DFT results

* PdSc2NpO8 [Cmmm]: r²SCAN computed band gap 0.96 eV
* CrPt₂Rh₅ [I4/mmm]: r²SCAN computed band gap 0.00 eV
* MnS₅Zn₄ [P3m1]: HSE06 computed band gap 3.08 eV
* GeHf₃O₈ [I4̄2m]: evGW0 computed band gap 7.16 eV
* tin antimonide [Pmna], 2 + 2 superlattice: LDA computed band gap 0.00 eV; vs experimental value: SnSb (alloy, R-3m): band gap = 0 eV (metallic, no gap)
* LaO₈RuSr₃Zn [Amm2]: r2SCAN+rVV10 computed band gap 1.39 eV
* Fe₂IrO₉Sr₃ [C2/m]: HSE06 computed band gap 1.08 eV
* Cs₂Cu₃P₂Rb [R3̄m]: TPSS computed band gap 1.30 eV
* CdCu₂F₈Sr [I4̄]: HSE06 computed band gap 4.95 eV
* Mo₄O₁₅Sm₂ [P1̄]: HSE06 (remark: 4f levels left out) computed band gap 3.86 eV
* C₂HI₅ [Pnma], at 1.5 GPa: rVV10 computed band gap 0.91 eV
* C₁₈H₈Cl₄O₂ [C2/c]: HSE06 computed band gap 3.71 eV
* FeIr₄ [C2/m]: r²SCAN computed band gap 0.00 eV
* NaZnPSe4 [I-4]: HSE06 computed band gap 2.94 eV
* RhPt2Ge4 [R-3m]: r²SCAN computed band gap 0.00 eV
* AlB2-type niobium diboride, +3% shear strain between [11-20] and [0001]: HSE06 computed band gap 0.00 eV; vs experimental value: unstrained NbB2 (P6/mmm): band gap = 0 eV (a metal, no gap)
* Nb₂Se₃ [P2₁/m]: r2SCAN+rVV10 computed band gap 0.00 eV; vs experimental value: band gap = 0 eV (a metal, no gap)
* CuRh₂Si [Fm3̄m]: HSE06 computed band gap 0.00 eV
* C₈H₁₈O₄S₄ [C2/c]: HSE06 computed band gap 5.21 eV
* Ag₂AuSn₄ [C2/m]: HSE12s computed band gap 0.00 eV
* Sc2Ti6N [Fm-3m], -1.5% uniaxial strain along [001]: PBEsol computed band gap 0.00 eV
* Mn₂Pd₃Pt₄ [C2/m]: r²SCAN computed band gap 0.00 eV
* CdP₁₄Sn [Pnma]: HSE06 computed band gap 2.02 eV
* I₂S₂Zr [C2/m], sheet, 4 layers: HISS+SOC computed band gap 2.48 eV